DFT results

compound  space group  system  method  result  experiment
F6KRb2Tb  R3  -  DFT-PBEsol  max. thickness-shear k² 16.4 %; highest e31,f of a substrate-clamped film 0.60 C/m²  -
CuNiTh  P6/mmm  -  DFT-r2SCAN  ΔEf -0.28 eV per atom  -
antifluorite beryllium carbide  -  +0.8% strain applied along the [111] axis  PET-OMAD-S+D3(BJ) (machine-learned potential)  average volume per atom 6.5 Å3/atom  unstrained Be2C (Fm-3m): volume 6.77 Å³/atom (diffraction)
AgCdTeI  Cc  -  r2SCAN+rVV10  density ρ 5.66 g/cm3; crystal binding energy relative to isolated atoms 2.46 eV per atom  -
As3CsGa4Se2  P-4m2  -  DD-r2SCANH with spin-orbit coupling  calculated band gap 1.65 eV  -
L12 scandium trialuminide  -  under 5 GPa pressure  DFT-PBEsol  calculated band gap 0.00 eV  -
COV2  R-3m  -  DFT-PBEsol  ΔEf -1.27 eV per atom  -
rock-salt NaCl  Fm-3m  -  DFT-PBEsol  incompressibility 26 GPa  bulk modulus 24.1 GPa
N3Sn  R-3m  -  DFT-r2SCAN  incompressibility 113 GPa  -
lithium metaarsenite  P21  -  DFT-r2SCAN  average volume per atom 14.0 Å3/atom  -
Br2Ca4SSn  Cccm  -  r2SCAN+rVV10  magnetic moment per atom 0.00 μ_B/atom  -
calcium iodide  -  free-standing 2D crystal  PBE+D2  conduction band minimum below the vacuum level 2.84 eV  -
BNaO7P2  Pcca  -  r2SCAN, of the electrons alone, at long wavelengths  refractive index anisotropy (Δn) 0.023; refractive index (RI) 1.463  -
YGa2  P6/mmm  -  r2SCAN, from the optical spectrum  intraband plasma frequency 4.77 eV  -
Tl3MoO4(HSeO3)·2H2O  P1  -  r2SCAN+rVV10  mean refractive index change per unit pressure 49.64 10⁻³ per GPa; stress-optical constant C_max 29.73 per TPa; maximum M2 (longitudinal acoustic mode) 102.3 10⁻¹⁵ s³/kg; highest value of the Brillouin figure n⁷p²/(ρv) 790.1 10⁻⁹ m² s/kg  -
B2Li3  I41/amd  -  DFT-r2SCAN  ΔEf 0.04 eV per atom  -